In the lab, unstrained YInO3 (P63cm) shows a volume of 13.86 Å³/atom (diffraction). r²SCAN+D3(BJ)-ATM predicts that orthorhombic yttrium indate (+3% (001) biaxial strain) has an atomic volume of 13.2 Å³ per atom.

DFT (PBEsol) gives Mn3CoSi (P213) (remark: the magnetic order is undecided) a net magnetization of 0.25 Bohr magnetons per atom.

r²SCAN+U+rVV10 gives monoclinic ScCrCl$_{6}$ (C2) an in-plane hole mass of 5.1 m_0, a density-of-states mass m$_{d}$* for holes of 5.1 m_0, an effective density of states at the valence band edge at 300 K of 2.9e+20 cm⁻³, an energy offset ΔE to the next same-spin valence band of 0.09 eV and an energy spacing ΔE between the α- and β-spin valence-band tops of 0.29 eV.

r2SCAN meta-GGA predicts that orthorhombic Ga$_{5}$Sn (Cmmm) has a reflectivity for light of wavelength 450 nm of 91 %, a reflectivity for light of wavelength 550 nm of 90 %, a reflectivity for light of wavelength 633 nm of 89 % and a reflectivity for light of wavelength 650 nm of 88 %.

r²SCAN+rVV10 predicts that tetragonal Rb$_{2}$HfI$_{5}$Br (I4mm) has a calculated minimum direct energy gap of 2.31 eV and a calculated E$_{g}$ (with SOC) of 2.05 eV.

r2SCAN meta-GGA gives LaAuOS (P21) an energy spacing of the two uppermost valence bands of 0.00 eV.

EAM (force field) predicts that cubic Co$_{7}$Al (Fm$\bar{3}$m) (+0.8% (001) biaxial strain) has an E$_{strain}$ of 0.501 meV atom⁻¹ and a ⟨σ$_{∥}$⟩ (tension positive) of 0.829 GPa.

r²SCAN + SOC gives free carriers (electrons) in orthorhombic Y$_{4}$O$_{4}$S$_{3}$ (Amm2) a maximum PF/τ at 300 K of 15 ×10¹⁰ W/(m K² s), a maximum PF/τ at 600 K of 38 ×10¹⁰ W/(m K² s) and a maximum PF/τ at 900 K of 62 ×10¹⁰ W/(m K² s).